First-principles data

Crystal & Space group & Method & Volume per atom [Å³ per atom] & measured \\
\hline
fcc Pb & - & MS2 & 29.8 & volume 30.33 Å³/atom (diffraction) \\
Cd2 Te3 Zn1 & I-4m2 & RPBE & 35.1 & - \\
Cr1 O5 V1 & P4/nmm & r2SCAN+U & 13.2 & - \\
cubic Na2S & - & PET-OMat-S (machine-learned potential) & 23.6 & volume 23.39 Å³/atom (diffraction) \\
Cd2 Ge2 Sr1 & I4/mmm & r2SCAN+rVV10 & 23.5 & volume 24.18 Å³/atom (diffraction) \\
BaMg3S4 & I-42m & r2SCANh & 24.0 & - \\
Ba1 Cr1 F6 & C2/m & r2SCAN+U & 13.9 & Ba1 Cr1 F6 (R-3m): volume 13.83 Å³/atom (diffraction) \\
quadruple perovskite LuCu3Fe4O12 & - & PBE & 9.6 & volume 9.74 Å³/atom (300 K, diffraction) \\
B1 TaC & - & PBE & 11.2 & volume 11.04 Å³/atom (diffraction) \\
S1 Se3 Sr4 & Pm-3m & PET-OMAD-S (machine-learned potential) & 29.0 & - \\
I4 Nb1 O1 Rb1 & C2 & optB86b-vdW & 33.5 & - \\
Fe2CoPdN & Pmma & r²SCAN & 11.3 & - \\
Si2 Sr1 & P6/mmm & PBE & 23.0 & Si2 Sr1 (P4332): volume 23.04 Å³/atom (diffraction) \\
inverse Heusler Fe2CoGe & - & r²SCAN & 11.5 & - \\
Ni2 Si2 Th1 & I4/mmm & r²SCAN & 15.8 & volume 15.87 Å³/atom (diffraction) \\
Cu3 K4 O4 & Immm & r²SCAN & 26.1 & - \\
Bi1 Cl3 & P-3 & r2SCAN+rVV10 & 26.5 & Bi1 Cl3 (Pna21): volume 27.58 Å³/atom (diffraction) \\
F20 Ga1 Lu3 Zr2 & Pmn21 & r²SCAN & 16.7 & - \\
Ge1 Sr2 & P42/mnm & PBE & 43.7 & Ge1 Sr2 (Pnma): volume 33.67 Å³/atom (diffraction) \\
N1 O5 Rb1 Ru3 & P21/m & r2SCAN+rVV10 & 14.9 & - \\
ThPdPb & P-62m & r²SCAN & 24.6 & - \\
δ-Pd2Al3 & P-3m1 & PBEsol & 15.8 & - \\
TlAuO & Fmmm & rev-vdW-DF2 & 21.8 & - \\
As1 K3 S4 & I-43m & r²SCAN & 28.1 & - \\